r²SCAN predicts that Cu4BiP10 in R3m (remark: metallic, and in good metals electrons carry most of the heat) has a B/G of 1.66, a longitudinal wave speed cL of 5.80 km/s, a transverse acoustic velocity of 3.35 km/s, a mean acoustic wave velocity of 3.72 km/s, a Debye temperature (ΘD) of 420 K and a minimum lattice thermal conductivity of 1.0 W/m·K.

r²SCAN gives Mg2BiSbO6 in R-3 (remark: without LO-TO splitting) a highest optical phonon frequency at Γ of 664 cm^-1.

PET-OMAD-S+D3(BJ) (machine-learned potential) gives a free-standing 2D crystal of ordered GaTe0.5S0.5 in C2/m (thickness 1 layer) a cleaving energy of 0.43 J m-2.

r2SCAN+rVV10 gives TaW2Se2S4 in P3m1 an average volume of tantalum atoms by Bader partitioning of 13.1 Å^3, an average volume of tungsten atoms by Bader partitioning of 13.2 Å^3, an average volume of selenium atoms by Bader partitioning of 25.5 Å^3 and an average volume of sulfur atoms by Bader partitioning of 22.3 Å^3.

SevenNet-0 (machine-learned potential) gives PtAg in P-6m2 (remark: without LO-TO splitting) a highest optical phonon frequency at Γ of 186 cm^-1.

HSE06+BSE gives ordered Sr0.5Ca0.5Y2O4 in Amm2 a refractive index at λ = 589 nm from the Bethe–Salpeter equation of 2.053.

r²SCAN gives Rh3CuGa4 in I4/mmm a dNN(Rh–Ga) of 2.52 Å and a dNN(Cu–Ga) of 2.63 Å.

r2SCAN+rVV10 predicts that Cd2ZnSe2S in Cmc2_1 (for T = 300 K) has a frequency ω at which the normalized cumulative κL of 100 nm grains reaches 50% of 38 cm^-1 and a frequency ω at which the normalized cumulative κL of 100 nm grains reaches 90% of 101 cm^-1.

r2SCAN+rVV10 gives layered Cs3Sb2I9 a cohesive energy per atom of 2.53 eV per atom.

r²SCAN gives BaSb2B4O12 in C2/c (at 600 K) a lattice contribution to the thermal conductivity of 1.6 W/m·K, a kL (no isotope scattering) of 1.6 W/m·K, a κ_lat (grain size 100 nm) of 1.4 W/m·K, a lattice component of thermal diffusivity of 0.54 mm²/s, an isochoric heat capacity per unit volume of 2.93 MJ/(m³ K) and a Cv-weighted anharmonic phonon linewidth as % of frequency of 4.1.

r2SCAN+rVV10 gives a film of cubic ScAl3(100) on monoclinic Y2SiO5(10-1) (remark: this method failed a lab check: work of separation) an interface separation energy of 1.05 J m-2.

r2SCAN+rVV10 predicts that a film of trigonal La2O2S(01-11) on tetragonal Th2N2Te(102) has an interface separation energy of 0.831 J m-2, a shortest nearest-neighbour distance across the interface of 2.43 Å and a dipole-induced potential shift at the interface of -0.484 eV.

r²SCAN predicts that the (110) surface plane of PdAgZn2 in P4/mmm (6.0 Å slab) has a vacuum work function of 4.46 eV.

HSE gives the B–Mg complex (B(Al)–Mg(Al)) in 2H-AlN a binding energy Eb (EF at the VBM, positive if bound) of 0.50 eV, a binding energy Eb (EF at midgap, positive if bound) of 0.12 eV, a binding energy Eb (EF at the CBM, positive if bound) of 0.12 eV and a binding energy Eb (neutral defects, positive if bound) of 0.81 eV.

r²SCAN predicts that the (0001) surface plane of LiPdGaF6 in P-31c (outermost layer a half-occupied layer of Pd, subsurface 3 F) has a local magnetic moment of the topmost Pd atoms of 0.00 μB.

HSE gives PaOS in P4/nmm a calculated smallest direct gap of 1.01 eV.

r²SCAN predicts that Sr4Zr3O10 in I4/mmm has an effective mass of electrons of 0.57 m0.

r2SCAN+rVV10 shifted to the HSE06 gap predicts that Rb2CaCe2Se6 in C2/m has a n(589 nm, E ⊥ ab) of 2.39, an index of refraction for b-polarized light (589 nm) of 3.01 and an a-axis refractive index at 589 nm of 3.02.

r2SCAN+rVV10 predicts that RuI2Br in Amm2 has an absorptive part of the interband relative permittivity at 3 eV of 6.3 and an absorptive part of the interband relative permittivity at 5 eV of 3.4.

r²SCAN predicts that Gd3CuGeS7 in P63 has an E_form of -1.67 eV per atom.

r²SCAN gives EuSnSbO6 in P312 (for T = 600 K) a median MFP of heat-carrying phonons of 17 nm, a median phonon group velocity (heat-carrying modes) of 2.7 km/s and a median heat-carrier lifetime of 5.8 ps.

r²SCAN predicts that the Ca–N complex (Ca(Y)–N(O)) in C-type Y2O3 has a metastable charge-state transition level (4+/3+) referenced to the VBM of -0.57 eV, a metastable charge-state transition level (+/0) referenced to the VBM of 1.53 eV and a metastable acceptor ionization energy (0/-) of 1.09 eV.

r²SCAN gives In2GeTe in I-42d a r2SCAN λep at a hole doping of 0.1 h⁺/atom of 0.50, an ω_log (r2SCAN, 0.1 holes/atom) of 8.1 meV, a r2SCAN superconducting transition temperature from anisotropic theory with 0.1 holes per atom of 0.9 K and a r2SCAN Tc for p-type doping of 0.1 holes per atom of 0.9 K.

r2SCAN-L gives CrB-type HfNi (remark: doubtful: it includes the strain energy of another functional's geometry) an E_form of -0.50 eV per atom. Measurements on HfNi (Cmcm) find a formation enthalpy of -96.6 kJ/mol (298 K, direct synthesis calorimetry).

r2SCAN+rVV10 with HSE06 band edges predicts that a Se-on-Te antisite defect in KAgHfTe2Se in P2_1/m (2e site, x = 0.41, y = 0.25, z = 0.63, in the growth limit that most favours the defect) has a defect formation energy at mid-gap of 0.00 eV.

r²SCAN predicts that Nd2WO6 in P212121 (at 300 K) has a frequency ω at which the normalized cumulative κL of 100 nm grains reaches 50% of 48 cm^-1 and a frequency ω at which the normalized cumulative κL of 100 nm grains reaches 90% of 137 cm^-1.

GGA-PBEsol predicts that fcc Ir (ε_biax = +1.6% in the (111) plane) has a phonon-limited basal-plane resistivity at 300 K of 4.955 μΩ-cm, a phonon-limited resistivity along the c axis at 300 K of 5.043 μΩ-cm, a λe-ph of 0.434 and an electronic mean free path at T = 300 K of 8.049 nm. Experimentally, unstrained Ir (Fm-3m) has a resistivity of 4.71 μΩ cm (wrought metal) and an electron–phonon coupling constant of 0.34 (by McMillan's formula, inverted McMillan formula from Tc and the Debye temperature). Experimentally, unstrained Ir (fcc, Fm-3m) has a resistivity of 4.7 μΩ cm (298 K).

GGA-PBEsol predicts that CuAu-ordered GaP0.5As0.5 (+2% (001) biaxial strain, out-of-plane dimension fixed) (remark: doubtful: the k-mesh, or the interpolation on it, may be too coarse) has a relative permittivity εr (electronic contribution, averaged over directions) of 13.36.

r2SCAN+rVV10 gives NbCl4 in C2/m a distance to the convex hull of 0.0 meV atom⁻¹, a cohesive energy of 4.02 eV per atom and a crystal density of 3.21 g cm⁻³. In experiments on it, the density is 3.23 g/cm³.

r²SCAN gives Re2N in P63/mmc a principal component of the electric field gradient at the rhenium site of -4.36 ×10²¹ V/m², an asymmetry parameter of the electric field gradient at Re of 0.00, a Re NQCC (absolute value) of 204 MHz, a highest nuclear quadrupole resonance frequency of rhenium of 61.3 MHz, a principal component of the electric field gradient at the nitrogen site of 1.96 ×10²¹ V/m² and an asymmetry parameter of the electric field gradient at N of 0.00.

r²SCAN predicts that CsCd4Bi3 in P4/mmm (on the lattice of RbCd4Bi3) has an optical reflectivity at a wavelength of 589 nm of 50.06 %, a refractive index at a wavelength of 589 nm of 4.211, a k (589 nm) of 2.564, a refractive index at a wavelength of 193 nm of 0.596 and a k (193 nm) of 1.786.

r2SCAN + spin-orbit coupling gives C5H5AgClN5O4 in P-1 a valence-band spin splitting Δv of 0.00 meV, a valence-band spin-splitting coefficient α of 0.00 eV Å, a spin splitting of the conduction band of 0.00 meV and a CB spin-splitting coefficient α of 0.00 eV Å.